Formula  Symmetry  Case  experiment  Theory  Remark  Result
GaTiSbO6  P42nm  -  -  r2SCAN shifted to the HSE06 gap  -  refractive index at 589 nm (across c) 2.10; refractive index at 589 nm (along c) 2.24
Ce$_{2}$MoN$_{6}$Ta  P2$_{1}$/c  -  -  r2SCAN  -  quadrupole coupling size (Mo) 2.35 MHz; highest NQR line (Mo) 0.695 MHz
C$_{16}$H$_{14}$CaO$_{8}$  C2/c  -  -  r2SCAN+rVV10 shifted to the HSE06 gap  -  refractive index at long wavelengths 1.72; electronic permittivity 2.97; refractive index at 589 nm 1.77; birefringence at long wavelengths 0.321; birefringence at 589 nm 0.363; Abbe number 20
BiP$_{5}$Sc$_{7}$  Cmcm  -  -  r2SCAN  -  mean Bader basin volume (Sc) 12.1 Å³; mean Bader basin volume (Bi) 41.6 Å³; mean Bader basin volume (P) 28.0 Å³
Ca$_{2}$CuO$_{3}$ (dicalcium cuprate)  Immm  -  -  r2SCAN+U  -  gain of a spin spiral over the lowest collinear order 0.0 meV per magnetic atom; share of a twist's cost that competing couplings take away 25 %; angle from collinear of the spiral's nearest spins that turn 0.00 °; twist of the spin spiral 0 ° per nm
AlCu$_{2}$GaPd$_{2}$Ti$_{2}$  P$\bar{4}$m2  -  -  r2SCAN  -  shear modulus 40.7 GPa; Young's modulus 113 GPa; Poisson ratio 0.38; density 7.79 g/cm³; hydrostatic bulk modulus 161 GPa; universal anisotropy index 7.8
CdFr$_{4}$SrTe$_{4}$  I222  (010)-oriented surface  -  r2SCAN+rVV10  -  surface energy 0.2 J/m2
Cd$_{2}$Cs$_{2}$S$_{4}$Sr  C2/m  -  -  r2SCAN  -  lowest optical phonon at the zone centre (negative if imaginary) 39.56 cm⁻¹; mean electronic relative permittivity 4.149; long-wavelength refractive index (mean over directions) 2.037
Ag2Cu2BiSb  P-4m2  -  -  PBEsol+D3(BJ)  doubtful: it includes the strain energy of another functional's geometry  energy of mixing from AgCuSb and AgCuBi in the F-43m structure 0.806 meV/atom
BaCrF4  C2/m  -  -  r2SCAN+U  -  field gradient Vzz (Ba) 2.48 ×10²¹ V/m²; field gradient's asymmetry (Ba) 0.34; quadrupole coupling size (Ba) 14.1 MHz; highest NQR line (Ba) 7.20 MHz; field gradient Vzz (Cr) 2.85 ×10²¹ V/m²; field gradient's asymmetry (Cr) 0.51
HfS$_{4}$V  C2/m  -  -  r2SCAN+rVV10  -  calculated band gap with spin-orbit coupling 0.00 eV
NiScF6  R-3  -  -  r2SCAN+U  -  rms displacement along one axis at 298 K (Ni) 0.078 Å; rms displacement along one axis at 298 K (Sc) 0.082 Å; rms displacement along one axis at 298 K (F) 0.114 Å
Ca$_{3}$SrTe$_{4}$  Cmmm  valence-band holes  -  r2SCAN+SOC  -  Seebeck coefficient at 300 K (doping 1e+18 per cm³) 451 μV/K; Seebeck coefficient at 300 K (doping 1e+19 per cm³) 258 μV/K; Seebeck coefficient at 300 K (doping 1e+20 per cm³) 96 μV/K; Seebeck coefficient at 300 K (doping 1e+21 per cm³) 26 μV/K
CaGeN  P4/nmm  -  -  HISS  -  calculated band gap 0.0 eV
Gd$_{2}$PbPd$_{2}$  P4/mbm  -  volume = 22.54 Å³/atom (diffraction)  r2SCAN  -  volume 23 Å³/atom
dhcp La  P63/mmc  -  shear modulus = 15 GPa (α, hexagonal), Young's modulus = 39.2 GPa (α), Poisson's ratio = 0.288 (A3 (hexagonal))  vdW-DF-cx  -  isotropic shear modulus 18.5 GPa; isotropic Young's modulus 45.5 GPa; isotropic Poisson's ratio 0.227; elastic constant C11 54.9 GPa; elastic constant C12 19.5 GPa; elastic constant C13 9.6 GPa
Cr$_{3}$IrNb$_{2}$  P6$_{3}$/mmc  -  -  r2SCAN+SOC  -  orbital moments (spins along c, Nb) 0.000 μB; orbital moments (spins along [120], Nb) 0.002 μB
Pd$_{2}$ScZn$_{2}$  C2/m  -  -  r2SCAN  -  energy of formation -0.7 eV/atom
AgIrO$_{6}$Sr$_{2}$  P$\bar{1}$  -  -  r2SCAN  -  field gradient Vzz (Ag) -5.55 ×10²¹ V/m²
InVO4  I41/a  -  -  LDA+U  -  calculated band gap 1.8 eV
Pd2Ag2Au7  Immm  -  -  r2SCAN  -  plasma frequency 5.53 eV; rms Fermi velocity 8.56 ×10⁵ m/s; resistivity times mean free path 14.3 ×10⁻¹⁶ Ω m²; lowest plasma frequency 5.07 eV; highest plasma frequency 5.82 eV; resistivity times mean free path along best axis 13.0 ×10⁻¹⁶ Ω m²
type-V clathrate silicon  -  -  Si (Fd-3m): electron mass = 0.26 mₑ (a conductivity mass); Si (phase not stated): electron mass = 0.19 m_e (light electrons (smaller of two masses))  r2SCAN  -  electron mass (in the ab plane) 0.98 m_e; electron mass (along c) 0.73 m_e
NiCo3S4  P-3m1  -  -  r2SCAN+rVV10  -  largest atomic moment 1.83 μB; magnetisation 0.00 T; size of the spin polarisation at Fermi level 0.00 %; lead of parallel spins over the best other order -77 meV per magnetic atom
GdZn$_{2}$  Imma  -  -  r2SCAN  metallic, and in good metals electrons carry most of the heat  bulk over shear modulus 2.19; longitudinal sound speed 3.64 km/s; transverse sound speed 1.94 km/s; mean sound speed 2.17 km/s; Debye temperature 238 K; minimum lattice thermal conductivity 0.57 W/(m K)